DFT results

According to r2SCAN, NiPd4Pt8Al in R-3m has a highest magnetic moment on any atom of 1.18 μB, a spontaneous magnetization of 0.00 T, a Fermi-level spin polarization magnitude of 0.00 % and a FM stabilisation energy against the most favourable competing order of -5 meV per magnetic atom.

According to r2SCAN, trigonal Mg2HfPt3 in P-3m1 has an optical absorption per unit volume of a small spherical particle in water between 400 and 700 nm of 32 μm²/μm³ and an optical absorption per unit volume of a small spherical particle in water between 700 and 1350 nm of 2.8 μm²/μm³.

According to r2SCAN, monoclinic RbKAgH3 in P21/m has a modulus of the potassium nuclear quadrupole coupling e²Qq/h of 1.18 MHz, a frequency of the uppermost K NQR line of 0.599 MHz, an electric field gradient Vzz at Ag of -35.1 ×10²¹ V/m² and a (Vxx − Vyy)/Vzz at the Ag site of 0.03.

At the r2SCAN level, trigonal NaTlF4 in P3121 shows an electric field gradient Vzz at Na of 0.30 ×10²¹ V/m², a (Vxx − Vyy)/Vzz at the Na site of 0.63, a modulus of the sodium nuclear quadrupole coupling e²Qq/h of 0.766 MHz and a frequency of the uppermost Na NQR line of 0.407 MHz.

At the r2SCAN+U level, cubic Ra2LuPuO6 in Fm-3m shows a formation energy relative to the convex hull of 0.0 meV atom⁻¹ and a mass per unit volume of 9.74 g/cm3.

At the r2SCAN+rVV10 level, orthorhombic BaNpO4 in Pbcm shows an incompressibility of 105 GPa.

At the r2SCAN+rVV10 level, amorphous N38Si32H30 at 2.261 g/cm³ (remark: a learned potential made the glass) shows a harmonic phonon specific heat at 100 K of 0.221 kJ/(kg K), a harmonic phonon specific heat at 150 K of 0.389 kJ/(kg K), a harmonic phonon specific heat at 200 K of 0.549 kJ/(kg K), a harmonic phonon specific heat at 250 K of 0.696 kJ/(kg K), a harmonic phonon specific heat at 300 K of 0.825 kJ/(kg K) and a harmonic phonon specific heat at 400 K of 1.03 kJ/(kg K).

According to OFR2, Ruddlesden-Popper Ba2ZrO4 in I4/mmm (uniaxially strained by +2% along [001]) has a calculated energy gap of 3.25 eV.

Experiment gives In (distorted ccp, I4/mmm) a density of 7.31 g/cm³. According to r2SCAN, In in R-3m (remark: elastically unstable) has a mass per unit volume of 7.24 g/cm3.

According to r2SCAN, YZr2Co3 in P4/mmm has an electric field gradient Vzz at Y of -5.57 ×10²¹ V/m², a (Vxx − Vyy)/Vzz at the Y site of 0.00, an electric field gradient Vzz at Zr of 2.14 ×10²¹ V/m², a (Vxx − Vyy)/Vzz at the Zr site of 0.00, a modulus of the zirconium nuclear quadrupole coupling e²Qq/h of 9.12 MHz and a frequency of the uppermost Zr NQR line of 2.74 MHz.

At the r2SCAN level, tetragonal MnIr4Ga6Ge2 in I4122 shows a formation energy per atom of -0.33 eV/atom.

According to r2SCAN with spin–orbit coupling, conduction-band electrons in cubic Tl3TaSe4 in I-43m has a maximum PF/τ at 300 K of 14 ×10¹⁰ W/(m K² s), a maximum PF/τ at 600 K of 32 ×10¹⁰ W/(m K² s) and a maximum PF/τ at 900 K of 45 ×10¹⁰ W/(m K² s).

At the r2SCAN level, orthorhombic SrGe6N8 in Imm2 shows an elastic constant C11 of 204 GPa, an elastic constant C12 of 79.1 GPa, an elastic constant C13 of 39.7 GPa, an elastic constant C22 of 228 GPa, an elastic constant C23 of 64.1 GPa and an elastic constant C33 of 280 GPa.

According to r2SCAN with spin–orbit coupling, tetragonal MnCoZn2 in I4/mmm has an orbital moment of Co for c-axis magnetisation of 0.047 μB and an orbital moment per Co atom (M ∥ a) of 0.054 μB.

According to r2SCAN with HSE06 band edges, H_{i} in half-Heusler ScNiSb (Δμ at the growth limit of lowest defect ΔHf) (remark: further charges may be stable) has a midgap formation energy of 1.70 eV.

At the HSE06 with spin–orbit coupling level, the In0.25Ga0.75P/GaP interface (substrate: GaP(001)) shows an Ec(GaP) - Ec(In0.25Ga0.75P) of 0.066 eV, an Ev(In0.25Ga0.75P) - Ev(GaP) of 0.130 eV, a calculated band gap Eg of In0.25Ga0.75P of 2.022 eV and a calculated band gap Eg of GaP of 2.218 eV.

At the r2SCAN level, triclinic Bi3VO7 in P-1 shows an elastic constant C45 of -0.7 GPa, an elastic constant C46 of 5.1 GPa and an elastic constant C56 of 4.4 GPa.

Measurements on Sr2CuO2Br2 (I4/mmm) find a volume of 19.50 Å³/atom (diffraction). At the r2SCAN level, Sr2CuO2Br2 in I4/mmm shows a volume per atom of 20.3 Å3/atom.

According to r2SCAN+rVV10, monoclinic GaMo3N5 in P21/m has a mass per unit volume of 7.32 g/cm3, an energy above the convex hull of competing phases of 103 meV atom⁻¹, a crystal binding energy relative to isolated atoms of 5.55 eV/atom and a D(EF) of 0.08 per eV per atom.

At the r2SCAN level, orthorhombic Ca2Co3Rh2B4 in Fmmm shows a net magnetization of 0.00 μB/atom.

At the r2SCAN+U and HSE06 level, pyrochlore Dy2V2O7 shows a low-frequency dielectric constant of 157.0.

At the r2SCAN level, tetragonal ZrTiCuAu in P4mm shows an elastic constant C11 of 177 GPa, an elastic constant C12 of 101 GPa, an elastic constant C13 of 111 GPa, an elastic constant C33 of 206 GPa, an elastic constant C44 of 77.5 GPa and an elastic constant C66 of 75.6 GPa.

When VN (B1, Fm-3m) is measured, the bulk modulus is 268 GPa (film on MgO substrate). According to r2SCAN, WC-type VN has an incompressibility of 358 GPa.

According to r2SCAN, tetragonal V3Ge in P4/mmm has a V–Ge nearest-neighbor distance of 2.61 Å and a nearest-neighbour V–V distance of 2.61 Å.

At the perturbation theory (r2SCAN) level, hexagonal Cs2KSb in P63/mmc (temperature: 600, bands: hse06, carriers: holes, doping: 19) shows an electronic relative permittivity εel provided to AMSET of 6.1.

According to r2SCAN with HSE06 band edges, F_{O} in tetragonal CaCu2O4 in I41/a (Δμ from equilibrium with the host's decomposition products) has a charge-state +1 formation energy (EF at the VB maximum) of -0.39 eV, a charge-state 0 formation energy (EF at the VB maximum) of 1.18 eV and a charge-state -1 formation energy (EF at the VB maximum) of 3.17 eV.

At the r2SCAN level, the (100) surface of Ni2ZrAl in Fm-3m (ending in half a plane of Ni over ZrAl) shows a workfunction of 4.34 eV.

At the optB88-vdW level, tetragonal Tl2CdZnF6 in P4/mmm shows a minimum optical phonon frequency ω_min at the Γ point (imaginary modes negative) of -27.00 cm-1.

Experiment gives MgCr2O4 (Fd-3m) a formation enthalpy of -1784.1 kJ/mol (298 K). According to HSEsol, spinel MgCr2O4 has a formation energy per atom of -2.62 eV/atom.

According to r2SCAN, orthorhombic Al2O3 in Pbca has an rms atomic displacement of aluminum per Cartesian direction at 298 K of 0.054 Å and an rms atomic displacement of oxygen per Cartesian direction at 298 K of 0.057 Å.

At the HSE06 level, Ag_{i} in O-Hf-Si-N glass (18.2 at.% Hf, 18.2 at.% Si and 18.2 at.% N, balance O) (remark: this method failed its lab check in oxides; a learned potential made the glass; the carrier often lies away from the defect) shows a CTL standard deviation across sites, (+2/+1), relative to E_VBM of 0.19 eV.

At the r2SCAN level, rhombohedral TlInS2 in R-3m shows an effective mass of electrons in the (001) plane of 0.33 m_e and an electron effective mass along c of 0.20 m_e.